{"compound": "PtPd2", "space_group": "Cmcm", "system": "-4.5% uniaxial strain along [001], other dimensions held", "method": "EAM (force field)", "remark": "without LO-TO splitting", "highest phonon wavenumber at q = 0 (without LO–TO splitting) [cm^-1]": 232}
{"compound": "orthorhombic BaAl2Se4", "space_group": "Cccm", "system": "positive charge carriers (holes)", "method": "r2SCAN + SOC", "Seebeck coefficient at 600 K and a carrier concentration of 1e+18 cm⁻³ [μV/K]": 665, "Seebeck coefficient at 600 K and a carrier concentration of 1e+19 cm⁻³ [μV/K]": 467, "Seebeck coefficient at 600 K and a carrier concentration of 1e+20 cm⁻³ [μV/K]": 276, "Seebeck coefficient at 600 K and a carrier concentration of 1e+21 cm⁻³ [μV/K]": 108}
{"compound": "hexagonal PrGa2", "space_group": "P6/mmm", "method": "r2SCAN", "ΔEf [eV/atom]": -0.81, "expt.": "formation enthalpy = -207.9 kJ/mol (high-temperature direct synthesis calorimetry)"}
{"compound": "orthorhombic RbBaPS4", "space_group": "Pnma", "system": "T/K = 300", "method": "r2SCAN+rVV10", "median phonon mean free path for heat conduction [nm]": 4.8, "median phonon group velocity (heat-carrying modes) [km/s]": 1.6, "median phonon scattering time for heat-carrying modes [ps]": 3.1}